Computed values

Au6Ag5Ge (C2/m)
functional: DFT-PBEsol
remark: without LO-TO splitting
maximum zone-center phonon frequency (no LO-TO splitting): 166 cm-1

Y3ScO6 (Ia-3)
functional: DFT-r2SCAN
remark: without LO-TO splitting
maximum zone-center phonon frequency (no LO-TO splitting): 604 cm-1

In3BO3 (P63/m)
functional: DFT-PBEsol
remark: without LO-TO splitting
maximum zone-center phonon frequency (no LO-TO splitting): 1213 cm-1

Ta5Rh (P4/mmm), +2% equibiaxial strain in (001)
functional: DFT-HSE06
remark: without LO-TO splitting
maximum zone-center phonon frequency (no LO-TO splitting): 186 cm-1

PdMn7 (Fm-3m)
functional: DFT-PBEsol
remark: without LO-TO splitting
maximum zone-center phonon frequency (no LO-TO splitting): 340 cm-1

SrMoO4 (Cmcm)
functional: DFT-PBEsol
remark: without LO-TO splitting
maximum zone-center phonon frequency (no LO-TO splitting): 904 cm-1
measured: SrMoO4 (I41/a): highest zone-centre phonon = 888 cm⁻¹ (spontaneous Raman)

GaAl3P2As2 (Pmm2)
functional: DFT-r2SCAN
remark: without LO-TO splitting
maximum zone-center phonon frequency (no LO-TO splitting): 448 cm-1

Cd3Hg2S5 (R3m), -1% uniaxial strain along [0001]
functional: DFT-r2SCAN
remark: without LO-TO splitting
maximum zone-center phonon frequency (no LO-TO splitting): 294 cm-1